First-principles data

r2SCAN gives LaAu4Sn6 (I-42m) a computed band gap with spin-orbit coupling of 0.00 eV.
SevenNet-0 (machine-learned potential) gives gold (#139) a volume of 18.4 Å³/atom. Experiment gives Au (Fm-3m) a volume of 16.96 Å³/atom (diffraction).
G0W0@r²SCAN (with r²SCAN's spin-orbit coupling added) predicts that K$_2$NbSbO$_6$ (#225) has a computed least direct gap by G0W0 with spin-orbit coupling of 4.61 eV and a computed excess of the least direct gap over the band gap by G0W0 with spin-orbit coupling of 0.05 eV.
r²SCAN with HSE06 band edges gives a Li$_{\mathrm{i}}$ center in ditin(II) oxide sulfate (#114) (Δμ at the growth limit of lowest defect ΔH$_f$) a formation energy with Fermi level in mid gap of 1.53 eV.
r²SCAN+rVV10 gives a Mg$_{\mathrm{Cu}}$ center (site 2 of 2) in Ni$_2$Ag$_2$Cu$_2$Al$_9$ (#156) (1-in-6 replacement) a substitution energy of 1.77 eV.
r²SCAN+rVV10 predicts that the (1 0 0) surface plane of Li$_7$Cu$_3$AlGe$_4$ (#215) has a surface energy of 1.21 J/m2.
r²SCAN+U predicts that Mn3Cr2Si3O12 (Ia-3d) has a nearest neighbours (Si–O) of 1.64 Å, a nearest neighbours (Cr–O) of 1.98 Å and a nearest neighbours (Mn–O) of 2.28 Å.
r2SCAN gives Sr2Pd6PTe (Pmmn) a formation energy of -0.76 eV/atom.
r²SCAN+rVV10 gives Sr$_2$PmPaS$_6$ (#14) a formation energy of -2.24 eV/atom.
r²SCAN, with independent particles predicts that Na$_5$Ag$_2$Tl$_5$ (#166) has a film's extinction coefficient k at 365 nm of 2.61 and a film's refractive index n at 365 nm of 1.20.
r2SCAN predicts that BaLaF$_5$ (#15) has a hole mass (at 11° from the normal to the bc plane) of 2.7 m_e, a hole mass (at 11° from c) of 6.9 m_e and a hole mass (along b) of 18 m_e.
HLE17 gives CaCdZnSe$_3$ (#44) a hole mass (harmonic mean over directions) of 1.229 m_e.
r2SCAN predicts that Mn$_2$ZrS$_4$ (#91) (T = 300 K) has a lattice thermal conductivity (a) of 2.9 W/(m K), a lattice thermal conductivity (b) of 2.9 W/(m K) and a lattice thermal conductivity (c) of 3.1 W/(m K).
r²SCAN+U gives SrLa$_2$Fe$_2$O$_7$ (#139) a formation energy of -2.89 eV/atom.
r2SCAN predicts that NbFeRuPt (Pmmm) has a colour CIELAB (L*) of 84, a colour CIELAB (a*) of -1, a colour CIELAB (b*) of 0.00 and a colour CIELAB (C*) of 1.
r2SCAN gives PdAu$_6$Zn$_2$ (#12) an interband ε2 (0.5 eV) of 71, an interband ε2 (0.75 eV) of 35, an interband ε2 (1 eV) of 23, an interband ε2 (1.25 eV) of 20, an interband ε2 (1.5 eV) of 14 and an interband ε2 (2 eV) of 13.
r2SCAN predicts that Ba$_2$YBiO$_6$ (#12) has an electron mass (along b) of 0.52 m_e, an electron mass (at 5° from c) of 0.53 m_e and an electron mass (at 5° from the normal to the bc plane) of 0.55 m_e.
r2SCAN gives the (10-11) surface of NdRe2 (P63/mmc) (ending in NdRe over Nd) a work function of 2.69 eV.
PBEsol + spin-orbit coupling predicts that CoSbTe (#31) has a phonon energy below which half of the resistivity at 77 K lies of 15 meV.
HSE12s+SOC gives hcp indium metal a density of states within about 0.2 eV of the Fermi level of 0.431 states/eV per atom and a mean Fermi velocity of 15.08 10⁵ m/s.
HISS gives the (1 0 0) surface plane of MoGeSi (#129) (5.1 Å slab) a density of states within about 0.2 eV of the Fermi level of 0.330 states/eV per atom.
PBEsol predicts that CsK2BiF6 (R3) (on the lattice of CsRb2BiF6) has a lowest optical phonon at the zone centre (negative if imaginary) of 48.65 cm⁻¹.
r2SCAN gives YAcPuO6 (P-31c) a sizes of spin moments (with spin-orbit coupling, Pu) of 1.83 μB and a net spin moment (with spin-orbit coupling) of 1.79 μB per formula unit.
r2SCAN predicts that Ni$_4$Zn$_2$Si (#123) has a magnetic moment of 0.00 μB/atom.
r²SCAN+rVV10 shifted to the HSE06 gap gives C$_{18}$H$_{17}$BrN$_2$O$_2$ (#4) a refractive index at long wavelengths of 1.81, an electronic permittivity of 3.28, a refractive index at 589 nm of 1.86, a birefringence at long wavelengths of 0.206, a birefringence at 589 nm of 0.235 and a Abbe number of 21.
PBE0 predicts that Ca on Zr's site next to Ca on Zr's site in monoclinic ZrO2 (P21/c) has a binding energy (positive if they attract) (Ca_Zr(-2) + Ca_Zr(-2) → Ca_Zr–Ca_Zr(-4)) of -0.65 eV.
r²SCAN+U gives MgMn6(PO4)6 (P1) a field gradient Vzz (Mg) of 1.62 ×10²¹ V/m², a field gradient's asymmetry (Mg) of 0.51, a quadrupole coupling size (Mg) of 7.81 MHz and a highest NQR line (Mg) of 2.24 MHz.
r2SCAN gives MgTi$_2$Mo (#123) a magnetic moment of 0.00 μB/atom.
r2SCAN predicts that Ca$_4$PdIn (#15) has a field gradient Vzz (Pd) of -11.4 ×10²¹ V/m², a field gradient's asymmetry (Pd) of 0.14, a quadrupole coupling size (Pd) of 182 MHz, a highest NQR line (Pd) of 54.4 MHz, a field gradient Vzz (In) of -6.78 ×10²¹ V/m² and a field gradient's asymmetry (In) of 0.76.
r2SCAN predicts that Sc4AgAu2Ga (R-3m) has a volume of 19.4 Å³/atom.
r²SCAN+rVV10 gives C$_{14}$H$_{18}$Cl$_2$N$_6$O$_6$Pd (#2) an electrons per atom (filled shells, Pd 4d) of 8.7, a band centre from the valence band top (filled shells, Pd 4d) of -1.53 eV, an electrons per atom (filled shells, C 2p) of 2.7, a band centre from the valence band top (filled shells, C 2p) of -5.70 eV, an electrons per atom (filled shells, O 2p) of 4.2 and a band centre from the valence band top (filled shells, O 2p) of -4.38 eV.
PBEsol+DMFT at 600 K with a fixed double counting gives Ti$_3$FeC$_4$ (#65) (double counting: fixed, bands: pbesol, kelvin: 600) a magnetic ions' share of the states at the poorer edge of the gap by DMFT, taken as 0 if there is no gap or a wide band sets it of 0.00 %.